Mg3VRh4 [R-3m], Au substituting for Rh (next to 7 Mg, 6 Rh and 1 V), 1 in 16 | OFR2 | electronic density of states near the Fermi level (within about 0.4 eV) 0.452 states/eV per atom
triclinic Bi2TaO5 [P-1] | r²SCAN+rVV10 | atomic volume 15 Å^3/atom
orthorhombic Ti2TaB4 [Immm] | r²SCAN | resistivity–mean free path product along the worst axis 18.0 ×10⁻¹⁶ Ω m²
tetragonal La2Pt4AgSb3 [P-4m2] | r²SCAN | calculated VBM–CBM gap 0.0 eV
monoclinic sodium aluminum hexahydride (Na3AlH6) [P21/c], (111) surface plane | r²SCAN | surface energy γ 0.5 J/m²
rhombohedral Sn2AsTe [R-3m], 119Sn Mössbauer spectroscopy | r²SCAN+rVV10 | δIS (Sn, rel. to CaSnO3 or SnO2) 2.94 mm/s | Sn quadrupole splitting -0.11 mm/s | main component Vzz of the EFG tensor at Sn 1.35 ×10²¹ V/m² | ηQ(Sn) 0.00
diopside (CaMgSi2O6) [C2/c] | r²SCAN0 | ε∞ 2.70
monoclinic Pd4BBi [C2/c] | r²SCAN | shear modulus μ 30.0 GPa | Young's modulus (Y) 83.7 GPa | Poisson ratio (ν) 0.39 | crystallographic density Dx 11.4 g cm⁻³ | modulus of hydrostatic compression 132 GPa | universal anisotropy factor AU 1.5
tetragonal Rb2CuBr2Cl4 [I4/mmm] | r²SCAN+rVV10 | net magnetization 0.0 μB/atom
tetragonal CaZnW2O8 [I-4] | r²SCAN | atomic volume 12 Å^3/atom
triclinic niobium pentoxide (Nb2O5) [P1], Li_i center, optimal growth conditions for forming the defect | r²SCAN with HSE06 band edges | ΔEf(q = +1) with the Fermi energy at the VBM -2.73 eV | ΔEf(q = 0) with the Fermi energy at the VBM 0.31 eV
Cr2AsO6 [P42/mnm] | r²SCAN+U | net magnetization 0.6 μB/atom
Zn5SCl4 [I41/a] | a hybrid's calculation of manganese's light (HSE06 ΔSCF on r²SCAN+U's structure, scaled to measurement) | Mn²⁺ emission energy 2.21 eV
Lu3Si5 contact on Si(111), with Al segregation | r²SCAN with HSE06 band edges (remark: this method failed its lab check) | Schottky barrier to the conduction band 0.68 eV | Schottky barrier to the valence band 0.43 eV
orthorhombic MoNiPt [Pmmn] | r²SCAN | ΔEf -0.2 eV per atom
trigonal KTlHgF6 [P312] | r²SCAN | E(VB) − E(VB−1) 0.00 eV